Calculations on tetragonal C$_{4}$H$_{12}$Cl$_{2}$CoN$_{20}$ (P4nc) with r²SCAN+rVV10 yield an atomic volume of 10 Å3/atom. Experiment gives C4H12Cl2CoN20 (P4nc) a volume of 10.23 Å³/atom (153 K, diffraction).

Calculations on TiAg2Ga (P4/mmm) with r2SCAN yield an average DOS within approximately ±0.4 eV of the Fermi level of 0.513 states/eV per atom, a spin polarisation near the Fermi level of 7.92 % and a max. atomic spin moment m$_{s}$ of 1.038 μB.

Calculations on rhombohedral CaAl$_{2}$O$_{7}$B$_{2}$ (R$\bar{3}$c) with r²SCAN shifted to the HSE06 gap yield a n$_{∞}$ of 1.53, a high-frequency dielectric constant ε$_{∞}$ of 2.35, an optical constant n at 589 nm of 1.54, a long-wavelength Δn of 0.044, a birefringence at a wavelength of 589 nm of 0.046 and an Abbe coefficient of 72.

Calculations on Pm$\bar{3}$m VIr$_{3}$(110) on top of R$\bar{3}$m SrCN$_{2}$(01$\bar{1}$2) with r²SCAN+rVV10 (remark: this method failed a lab check: work of separation) yield a work of interfacial separation of 1.83 J m-2.

With r2SCAN, we obtain for cubic GaAgSc$_{2}$ (Fm$\bar{3}$m) an ε″ (interband, 3 eV) of 11 and an ε″ (interband, 5 eV) of 7.4.

With r2SCAN, we obtain for monoclinic VMn$_{2}$Na$_{2}$Se$_{6}$ (C2/m) a V$_{zz}$ at the Na nucleus of -0.41 ×10²¹ V/m², an asymmetry parameter η of the Na EFG tensor of 0.33, an absolute value of the nuclear quadrupole coupling constant of sodium of 1.02 MHz, a maximum sodium nuclear quadrupole resonance (NQR) frequency of 0.520 MHz, a V$_{zz}$ at the Mn nucleus of 0.83 ×10²¹ V/m² and an asymmetry parameter η of the Mn EFG tensor of 0.39.

With r2SCAN, we obtain for TaRhZn (Cmcm) a ΔE$_{f}$ of -0.3 eV per atom.

Calculations on a (010) slab of orthorhombic AlAu$_{3}$Mg$_{2}$ (Cmmm) (outermost layer Mg, subsurface Au) with r2SCAN yield a change in distance of the outermost Mg atoms from the slab midplane on relaxation of 0.00 angstrom.

With r²SCAN+U, we obtain for monoclinic CoLi$_{6}$As$_{8}$O$_{24}$ (C2) a density of 3.90 g/cm3 and an E$_{hull}$ (compound itself excluded from the hull) of 40 meV/atom.

Calculations on monoclinic IrTa$_{8}$Ti$_{2}$ (C2/m) with r2SCAN yield a calculated electronic band gap of 0.0 eV.

Calculations on cubic Fr$_{2}$AgCmCl$_{6}$ (Fm$\bar{3}$m) with r²SCAN+rVV10 yield an energy above the hull (EAH) of 0.0 meV/atom, a density of 5.38 g/cm3, a total magnetization of 7 μB per formula unit and a formation energy with SOC of -2.141 eV per atom.

With r2SCAN, we obtain for SrRh2GeSi (P4/nmm, tetragonal) a V$_{zz}$ at the Sr nucleus of 2.39 ×10²¹ V/m², an asymmetry parameter η of the Sr EFG tensor of 0.00, an absolute value of the nuclear quadrupole coupling constant of strontium of 17.6 MHz, a maximum strontium nuclear quadrupole resonance (NQR) frequency of 2.94 MHz, a V$_{zz}$ at the Ge nucleus of -7.94 ×10²¹ V/m² and an asymmetry parameter η of the Ge EFG tensor of 0.00.

With r2SCAN, we obtain for orthorhombic GaPdSr (Pnma) a hyperbolic spectral bandwidth Δ(ħω) of 0.00 eV and an average interband ε₂ between 800 and 2500 nm of 33.

With r2SCAN, we obtain for orthorhombic NbLaN$_{2}$ (Pnma) a σ$_{abs}$/V for a small spherical nanoparticle in water at λ = 400–700 nm of 20 μm²/μm³ and a σ$_{abs}$/V for a small spherical nanoparticle in water at λ = 700–1350 nm of 8.4 μm²/μm³.

With r²SCAN+rVV10, we obtain for a (101) slab of orthorhombic Ti$_{2}$Ag$_{2}$P$_{2}$S$_{11}$ (Pnma) (outermost layer 2 S, subsurface AgS$_{3}$, from the bulk band edges) a surface electron affinity (EA) of 5.0 eV.

With r2SCAN, we obtain for rhombohedral InZnPd$_{4}$Sc$_{2}$ (R$\bar{3}$m) (+1.5% biaxial strain in the (11-20) plane) an a-axis length of 4.583 angstrom, a c of 22.70 angstrom, a density of 8.528 g/cm3, an average nearest-neighbor distance ⟨d$_{NN}$⟩ of 2.744 angstrom, a minimum first-shell distance around Zn of 2.730 angstrom and a longest Zn bond length in the first coordination shell of 2.831 angstrom.